r2SCAN gives the (001) facet of SrMn2As2 (I4/mmm) (top layer half a layer of Sr, then As) (remark: The ionisation energy lies outside the usual range, so it may be wrong) a Sr surface-atom displacement along the outward normal, referenced to the slab center of -0.62 angstrom.

r2SCAN gives Fe3Rh4Zn (R-3m) a CIE 1976 lightness of 81, an a* (CIELAB colour) of 0.00, a color parameter b* of -2 and a CIELAB chroma C* of 2.

r2SCAN predicts that Dy4CoCd (F-43m) has an unscreened intraband plasma energy of 1.77 eV, an energy of the lowest plasmon mode of 12.33 eV, a solar energy absorption of an opaque layer of 41 %, a visible light transmittance of a 10 nm film of 21 % and a mean ε2 over 800–2500 nm (interband only, no Drude term) of 42.

r2SCAN predicts that KGeON (Pca21) has a bulk modulus B of 82 GPa.

HSE06 gives Rb3TaH8 (C2/c) a computed E_g of 3.67 eV.

PBEsol predicts that CaIn2GeO6 (R3) (R3-type order, 60% pairs of dissimilar atoms) (remark: doubtful) has a hole eff. mass (directional harmonic avg.) of 3.776 m_e.

r2SCAN+U shifted to the HSE06 gap predicts that BaCo(CO3)2 (P-1) has a long-wavelength index of refraction of 1.71, an optical permittivity ε_opt of 2.91, a refractive index n (λ = 589 nm) of 1.73, a birefringence Δn at long wavelengths of 0.182, a birefringence at 589 nm of 0.194 and a constringence of 53.

r2SCAN gives CoGa2 (P4/mmm) a 555 nm reflectivity contrast between light polarizations of 7 points.

r2SCAN gives TaNi9In2 (P4/mmm) a ⟨V_Bader⟩(Ta) of 12.4 Å³, a ⟨V_Bader⟩(Ni) of 12.0 Å³ and a ⟨V_Bader⟩(In) of 14.1 Å³.

r2SCAN+U gives Ba3CuSb2O9 (C2/m) a Néel temperature of 11 K, a T_MFA of 32 K and a paramagnetic Curie temperature θ_p of -62 K.

r2SCAN gives Ce2MnN3 (Immm) an imaginary dielectric function ε_2 (interband only) at 3 eV of 9.7 and an imaginary dielectric function ε_2 (interband only) at 5 eV of 6.5.

r2SCAN predicts that Y6MgSi2S14 (P3) has an electron Fröhlich coupling constant of 1.64, an electron-polaron binding energy E_b of 61 meV, an electron polaron effective mass of 1.1 m_e, a Fröhlich polaron coupling constant for holes of 2.29, a hole-polaron binding energy E_b of 86 meV and a polaron effective mass m_p* (holes) of 3.1 m_e.

r2SCAN predicts that Ba2CuCoN2 (P21/m) has a mass density of 5.61 g cm⁻³, a formation energy with respect to competing phases of 14 meV/atom and a cohesive energy of 4.22 eV/atom.

r2SCAN predicts that ErNiGa2 (Cmcm) has a formation enthalpy of -0.71 eV/atom.

r2SCAN predicts that NaLaHf2O6 (P4/mmm) (remark: doubtful) has a hole eff. mass (directional harmonic avg.) of 1.385 m_e.

r2SCAN+U predicts that YCu3O2(SeO3)2Cl (Pmmn) has a principal EFG component V_zz at the Y site of 3.69 ×10²¹ V/m², an Y-site field-gradient asymmetry parameter of 0.23, a principal EFG component V_zz at the Se site of -35.7 ×10²¹ V/m², a Se-site field-gradient asymmetry parameter of 0.02, a principal EFG component V_zz at the Cl site of -5.07 ×10²¹ V/m² and a Cl-site field-gradient asymmetry parameter of 0.07.

r2SCAN predicts that Na3HfF7 (Cm) has a cohesive energy including spin-orbit coupling of 4.93 eV/atom.

HSE06 gives the V(W)-H(i) associate in 2H-WSe2 (P63/mmc) (remark: shallow levels aren't counted) a most positive stable charge state of 1 e and a lowest charge at which the defect is stable of -2 e.

r2SCAN+rVV10 predicts that La4SiAs2 (I-42d) has a plasma frequency of 2.04 eV, a r.m.s. Fermi speed of 2.07 ×10⁵ m/s and a ρ·λ of 26.6 ×10⁻¹⁶ Ω m².

r2SCAN gives Rb4PbU3O12 (Im-3m) an E_hull of 0.0 meV/atom, a cohesive energy of 5.63 eV/atom, a mass density of 7.12 g cm⁻³ and an energy of formation including the spin-orbit interaction of -2.827 eV/atom.

r2SCAN+U+rVV10 gives RbCoVCl6 (C2) a paramagnetic Curie temperature θ_p of -15 K.

r2SCAN+rVV10 gives NiPtTe2 (P3m1) a ρλ product along the least favorable axis of 24.3 ×10⁻¹⁶ Ω m².

r2SCAN predicts that Ba2PuO3N (Immm) has an E_hull of 12 meV/atom, a cohesive energy of 5.56 eV/atom, a mass density of 7.62 g cm⁻³ and an energy of formation including the spin-orbit interaction of -2.664 eV/atom.

r2SCAN gives RbNa2PuF6 (R3) a saturation magnetic polarisation J_s of 0.35 T.

r2SCAN+rVV10 gives BaPt4Bi12 (Im-3) a bulk modulus B of 75 GPa.

DD-RSH-CAM with spin-orbit coupling gives Mg3ZnTe4 (P-43m) a computed E_g of 3.18 eV.

r2SCANh gives CuNbO3 (R3c) a computed direct band gap of 1.67 eV and a mass density of 6.15 g cm⁻³. In experiments on CuNbO3 (C2/m), the smallest direct gap is 2.09 eV (powder, diffuse reflectance).

r2SCAN gives YScAu2Si2 (P3m1) a stiffness matrix element C11 of 220 GPa, a stiffness matrix element C12 of 100 GPa, a stiffness matrix element C13 of 77.6 GPa, a stiffness matrix element C33 of 123 GPa, a stiffness matrix element C44 of 64.9 GPa and a stiffness matrix element C14 of 3.8 GPa.

r2SCAN predicts that Sr2GaAl2 (C2/m) has an optical absorption per unit volume of a small spherical particle in water between 400 and 700 nm of 19 μm²/μm³ and an optical absorption per unit volume of a small spherical particle in water between 700 and 1350 nm of 6.4 μm²/μm³.

HSE06 predicts that the point defect Ni(i) in Ni2Sc2O7 (Fd-3m) has a trap level E_t − E_v (3+/2+) of 0.35 eV and a trap depth E_c − E_t (3+/2+) of 1.66 eV.

BEEF-vdW gives PtNi2Si3 (P4/mmm) (remark: without LO-TO splitting) a top zone-centre optical mode of 320 cm-1.

HISS predicts that Cu2Al3 (P-3m1) has a computed E_g of 0.00 eV.